First-principles data

crystal  symmetry  system  functional  remark  result  experiment
Gd3Sc3TeO12  R3, No. 146  -  PBEsol+U  -  orientationally averaged effective hole mass (harmonic average) 2.040 m₀; largest atomic spin magnetic moment 6.846 μB  -
Na3Bi2ScSe6  C2/m  -  HSE06  -  calculated bandgap 2.19 eV  -
CsBeP  P4/nmm  -  PET-OMat-S+D3(BJ) (machine-learned potential)  without LO-TO splitting  top zone-centre optical mode 552 cm⁻¹  -
La6Co2Pt  P-31m, No. 162  -  SevenNet-0 (machine-learned potential)  doubtful: it relaxed to a cell whose proportions differ from the given one's by over 8%  volume per atom 31.7 A^3/atom  -
TlClO4 (thallium(I) perchlorate)  Pnma, No. 62  -  r²SCAN  -  shortest Cl–O bond length 1.44 Å; shortest Tl–O bond length 2.96 Å  -
CsCeFeSe3  Cmcm, No. 63  -  r2SCAN+rVV10  -  volume per atom 31.0 A^3/atom  -
Ag3PS4  Pmn21  -  r2SCAN + SOC  -  Seebeck coefficient along a at zero doping and T = 900 K -488 μV/K; intrinsic Seebeck coefficient along the b axis at 900 K -715 μV/K; Sc (undoped, 900 K) -777 μV/K  -
Na2RbPS4  I-42m, No. 121  -  PBEsol  -  ΘD (elastic) 229.2 K  -
MgFe2O3  Immm  on the lattice of MgCu2O3  r²SCAN  -  mean nearest-neighbour distance 2.015 Å; mean bond length between the Fe site and its 4 nearest neighbours 2.135 Å  -
Sc7GaS5  Cmcm, No. 63  -  r²SCAN  -  resistivity–mean free path product along the worst axis 33.4 ×10⁻¹⁶ Ω m²  -
Ni2WO5  P4mm  -  r2SCAN+U  -  formation enthalpy -1.51 eV/atom  -
Ag2In2Te3S  C2, No. 5  -  r2SCAN+rVV10  -  electric field gradient (EFG) Vzz at silver nuclei -4.36 ×10²¹ V/m²; electric field gradient asymmetry η at the silver nucleus 0.55; electric field gradient (EFG) Vzz at indium nuclei -1.19 ×10²¹ V/m²; electric field gradient asymmetry η at the indium nucleus 0.78; abs(CQ) for In 22.2 MHz; highest pure quadrupole resonance frequency of indium 3.52 MHz  -
Sr2SnGeSe5  Cmc21, No. 36  -  r2SCAN+rVV10  -  N_4d(EF) of Sr in states/(eV·Sr atom) 0.035; N_5s(EF) of Sn in states/(eV·Sn atom) 0.30; N_5p(EF) of Sn in states/(eV·Sn atom) 0.073; N_4s(EF) of Ge in states/(eV·Ge atom) 0.054; N_4p(EF) of Ge in states/(eV·Ge atom) 0.078; N_4p(EF) of Se in states/(eV·Se atom) 0.17  -
La2Ag3Ga4Al  P-4m2, No. 115  -  r²SCAN  -  single-crystal elastic constant C11 137 GPa; single-crystal elastic constant C12 39.2 GPa; single-crystal elastic constant C13 69.2 GPa; single-crystal elastic constant C33 118 GPa; single-crystal elastic constant C44 44.7 GPa; single-crystal elastic constant C66 33.2 GPa  -
LuFe2O4  R-3m  -  revPBE+D3  D3 may have made this false; in its own antiferromagnetic order  total magnetic moment per atom 0.00 Bohr magnetons per atom  net moment 0.414 μB/atom (a saturated moment, from the magnetisation)
Hf5Zn  Cmmm  Zr substituting for Hf (site 1 of 3), 1 in 30  HSE06  -  DOS within ~0.4 eV of EF 0.760 states/eV per atom  -